DFT results

diamond-cubic Ge [Fd$\bar{3}$m, #227] by DFT (PBEsol) (remark: without LO-TO splitting) -> highest phonon wavenumber at q = 0 (without LO–TO splitting) 285 1/cm; vs expt.: highest zone-centre phonon 300 cm⁻¹ (at room temperature, by Raman spectroscopy, on intrinsic Ge)
AlCu$_{2}$Nb [Fm$\bar{3}$m, #225] by DFT (PBEsol) -> bulk modulus B 166 GPa
Ru4Al3Si [Im-3m] by WC -> electronic density of states near the Fermi level (within about 0.4 eV) 0.576 states/eV per atom
TlLa2Cl7 [R3] by HSE06 hybrid DFT -> E$_{f}$ -2.31 eV/atom
GeO$_{3}$Sn [R$\bar{3}$, #148] by vdW-DF-cx -> D$_{calc}$ 5.38 g/cc
Ag$_{2}$PdS [Cmcm, #63] by HSE06 hybrid DFT -> calculated energy gap 0.00 eV
6R-I$_{2}$Pb [R$\bar{3}$m, #166], two-dimensional crystal, layer count 1 by PBE+D3(BJ) -> cleavage energy E$_{cl}$ 0.19 J/m²
AlGe2O5(OH) [Pnma] by r2SCAN meta-GGA -> E$_{f}$ -2.09 eV/atom
H$_{4}$LiTh [P4/mmm, #123] by DFT (PBEsol) -> intrinsic resistivity at 300 K 33.3 μΩ cm
N$_{2}$SiTh$_{2}$ [I4/mmm, #139] by r2SCAN meta-GGA -> D$_{calc}$ 8.20 g/cc, energy above the convex hull of competing phases 174 meV/atom, atomization energy per atom 6.53 eV/atom, DOS at E$_{F}$ 0.31 per eV per atom
CuLi$_{2}$Si$_{2}$ [I4$_{1}$/amd, #141] by DFT (PBEsol) -> logarithmic average phonon frequency ω$_{log}$ 27.3 meV, λ × mean-squared phonon energy 317 meV²
CsGaS$_{6}$Sn$_{2}$ [P1, #1] by r2SCAN meta-GGA -> calculated energy gap 2.47 eV